DFT results

At the r2SCAN+rVV10 level, α-terbium metaborate (remark: 4f moments left out) shows a magnetic moment per atom of 0.0 μ_B/atom.

At the r2SCAN level, monoclinic Ba1 Cl1 N3 in P2_1/m, #11 shows an E_form of -1.1 eV per atom.

At the r2SCAN+rVV10 level, rhombohedral chromium silicon telluride in R-3, #148 shows a mass density of 5.50 g/cm^3, an energy above the convex hull of competing phases of -63 meV per atom and an energy of cohesion of 3.54 eV per atom. As measured, it has a density of 5.621 g/cm³ (hexagonal, calculated from X-ray cell).

At the PBEsol level, half-Heusler HfPtGe in F-43m (+0.8% uniaxial strain along [001]) shows a bulk modulus B of 163 GPa.

At the PBE level, tetragonal Cr3 N2 in I4/mmm, #139 (spin-paired calculation) shows a volume of 9 Å^3/atom.

At the an optimally tuned hybrid (PBE-based, with a spin-orbit correction) level, CsPbCl3 in P-1 shows a computed Eg^dir − Eg (optimally tuned hybrid) of 0.21 eV.

According to r2SCAN, cubic barium monoxide in F-43m, #216 has an E_form of -2.7 eV per atom. Experiment gives BaO (NaCl type, Fm-3m) a formation enthalpy of -553.5 kJ/mol (298 K).

At the PBEsol level, CaYIr4 in F-43m shows a logarithmically averaged phonon energy ħω_log of 10.5 meV, a defect-free London length λL of 86 nm, an intrinsic coherence length ξ0 of 14 nm, a relative spread of the superconducting gap Δk across the Fermi surface of 27 % and a λep⟨(ħω)²⟩ of 170 meV².

At the HSEsol level, orthorhombic zinc aluminum selenide in Pmm2, #25 shows a volume of 24 Å^3/atom. In experiments on ZnAl2Se4 (I-4), the volume is 23.58 Å³/atom (diffraction).

According to PBE, a fct CoPt(101) slab (film thickness 13.1 Å) has a N(E) within ~0.2 eV of EF of 1.193 states/eV per atom, a spin polarization near EF of -67.88 % and a largest local spin magnetic moment μ_spin of 1.960 Bohr magnetons.

According to r2SCAN+rVV10, averaged at 300 K, monoclinic Cr1 K1 S4 Sn1 in Pm, #6 has a mean hole effective mass mh* of 1.23 m_0.

At the PBE level, tetragonal Er2 Mg4 Yb3 in I4mm, #107 (remark: 4f moments left out) shows a magnetic moment per atom of 0.0 μ_B/atom.

At the GFN1-xTB (tight binding) level, Al substituting for Ge (next to 4 Ge) in Ge3Si in R3m (1 in 21) shows a computed electronic gap between occupied and empty levels of 0.000 eV.

At the PBEsol level, a rutile magnesium fluoride(100) slab (film thickness 11.6 Å) shows a surface energy of 0.8 J m⁻².

At the r2SCAN level, orthorhombic Ba1 S3 Zn2 in Pmn2_1, #31 shows a mass density of 4.15 g/cm^3, an energy above the convex hull of competing phases of 144 meV per atom and an energy of cohesion of 3.62 eV per atom.

According to a calculation of effective masses (r2SCAN on HSE06's structure, without spin-orbit coupling), tetragonal Ba4 Hf3 O12 Po1 in I4/m, #87 has an effective hole mass mh* along the direction of largest mass of 5.85 m_0, a splitting between the top two valence bands at the VBM of 1.61 eV, a minimum interband spacing to the next-higher band over near-edge electron states of 0.43 eV, a minimum energy spacing between the highest and second-highest valence bands near the band edge of 1.41 eV, an energy of the lowest opposite-spin conduction state above the conduction band minimum of 0.00 eV and an abs(Ev↑ − Ev↓) of 0.00 eV.

According to an independent-particle absorption spectrum (r2SCAN, shifted to HSE06's gap), ScAc3O6 in R3 has an independent-particle electronic dielectric constant of 4.06, a spread in the absorption edge across light polarizations of 0.01 eV, an optical absorption coefficient α at 589 nm of 0.00 per μm, a Δn(589 nm) of 0.015 and a computed offset of the absorption edge above Eg of 0.46 eV.

At the r2SCAN+rVV10 level, hexagonal K1 S2 Y1 in P6_3/mmc, #194 shows an E_form of -2.2 eV per atom.

According to r2SCAN+rVV10, KGaCr2O8 in C2/m has an E_form of -2.0 eV per atom.

At the rSCAN level, face-centered cubic ruthenium metal shows a N(E) within ~0.4 eV of EF of 1.031 states/eV per atom.

At the PET-OMAD, harmonic (on a structure that the potential relaxed and DFT didn't) level, rhombohedral Ca1 F1 N1 Zn1 in R-3m, #166 (element: Zn) shows a lowest Γ-point optical phonon frequency from a machine-learned potential (negative if imaginary) of 121 cm^-1, a highest Γ-point phonon frequency without LO-TO splitting (machine-learning potential) of 482 cm^-1, a phonon ω_min over cell-doubling q (ML potential, < 0 if imaginary) of 57 cm^-1, a frequency of the most unstable phonon mode with a machine-learned interatomic potential (negative, or 0 if all modes are stable) of 0 cm^-1, a maximum phonon frequency (machine-learning potential) of 532 cm^-1 and a ⟨ωph⟩ (ML potential) of 271 cm^-1.

According to r2SCAN, cubic Pt7 Sb1 in Fm-3m, #225 has a mass density of 19.40 g/cm^3, an energy of cohesion of 5.39 eV per atom and an electronic density of states at the Fermi level N(EF) of 1.17 per eV per atom.

At the RPBE level, B2 MgAg shows a volume of 19 Å^3/atom. When MgAg (Pm-3m) is measured, the volume is 17.64 Å³/atom (diffraction).

At the PBEsol+DMFT at 600 K with a fixed double counting, paramagnetic level, K2CoMnS4 in C2 (double counting: fixed, kelvin: 600) shows an Eg (DMFT, paramagnetic) of 0.0 eV, a largest screened local moment along one axis from paramagnetic DMFT of 2.3 Bohr magnetons and a largest instantaneous local magnetic moment along one axis from DMFT of 2.85 Bohr magnetons.